Calculated properties

Formula	Symmetry	System	Functional	Result	measured
IrGe	P6_3/mmc	-	DFT-r2SCAN	density of states at the Fermi level 0.34 per eV per atom	-
tetragonal perovskite TiBaO3	-	-	HSEsol	V/N 12.5 A^3/atom	volume = 12.81 Å³/atom (298 K, diffraction)
C9H13FN6O3	P-1	-	r2SCAN+rVV10	C 2p electron count per atom (filled states) 2.3; occupied C 2p band center relative to the valence band maximum -5.78 eV; H 1s electron count per atom (filled states) 0.5; occupied H 1s band center relative to the valence band maximum -6.79 eV; O 2p electron count per atom (filled states) 4.8; occupied O 2p band center relative to the valence band maximum -3.66 eV	-
TlSr (110)	Pm-3m	8.5 Å thick layer	PET-OMat-S (machine-learned potential)	surface energy 0.39 J/m2	-
Ni3P	P42/n	-	DFT-r2SCAN	Ni 3d partial density of states at the Fermi level per eV per Ni atom 0.60; P 3p partial density of states at the Fermi level per eV per P atom 0.26	-
V2FeCoIr2Al2	P-4m2	-	DFT-r2SCAN	V-site μ_spin magnitude (incl. SOC) 0.50 μB; Fe-site μ_spin magnitude (incl. SOC) 2.33 μB; Co-site μ_spin magnitude (incl. SOC) 1.62 μB; net spin moment with SOC 0.34 μB per formula unit	-
Ti4GaAlO2	P-6m2	-	DFT-r2SCAN	perceptual lightness L* 79; CIELAB a* 0.00; CIELAB b* (+ yellow, − blue) 4; CIELAB chroma C* 4	-
NbTaO2N2	C2/m	T = 600 K	DFT-r2SCAN	cubic force at classical thermal amplitudes (% of harmonic) 19; 100 × τ_4ph⁻¹/τ_total⁻¹ for heat-carrying modes 14; Wigner coherence term as a percentage of total κL 17	-
brownmillerite Sr2In2O5	Ima2	+1.2% biaxial strain in the (100) plane	DFT-PBEsol	theoretical band-gap energy 1.02 eV	-
V2SnTl3F9	P-3m1	-	DFT-HSE06	size of the largest magnetic moment inside any vanadium atomic sphere 2.25 μB	-
AsPO5	P2_12_12_1	-	DFT-r2SCAN	highest phonon frequency ω_max 1181 cm⁻¹; maximum ωLO(Γ) 1181 cm⁻¹; average phonon frequency ⟨ω⟩ 529 cm⁻¹; Debye temperature from the mean phonon frequency 1015 K; maximum phonon gap width Δω_max 103 cm⁻¹; zero-point energy (ZPE) 98.4 meV atom⁻¹	-
Al3PtTi2	Cmmm	sheared by +4.5% between the [100] and [010] axes	PET-OMat-S (machine-learned potential)	E(ε) − E(0) 9.101 meV atom⁻¹; shear component of the stress tensor 4.203 GPa	-
K2MnIn2O6	C2/m	-	r2SCAN+U	EFG Vzz (K) -4.94 ×10²¹ V/m²; η of the EFG at K 0.07; magnitude of the K quadrupole coupling constant 7.21 MHz; highest-frequency K NQR line 3.61 MHz; EFG Vzz (Mn) 0.88 ×10²¹ V/m²; η of the EFG at Mn 0.91	-
InTl3Sb2Se6	C2/m	-	r2SCAN+rVV10	Tl 6s electron count per atom (filled states) 1.9; occupied Tl 6s band center relative to the valence band maximum -4.83 eV; Tl 6p electron count per atom (filled states) 1.0; In 5s electron count per atom (filled states) 1.0; occupied In 5s band center relative to the valence band maximum -6.09 eV; In 5p electron count per atom (filled states) 1.6	-
AgMnInTe3	P1	-	DFT-HSE06	theoretical largest spacing between adjacent energy levels near the Fermi level 1.278 eV; theoretical HOMO-LUMO energy gap ΔEHL 1.278 eV; maximum local spin moment 4.575 μB	-
Ga2In3P2Sb3	Cm	neutral antimony antisite on the indium site (next to 4 Sb), 30-atom supercell	DFT-r2SCAN	mean outward relaxation of the nearest neighbours around the defect 0.108 Å; largest displacement magnitude among host-lattice atoms 0.218 Å	-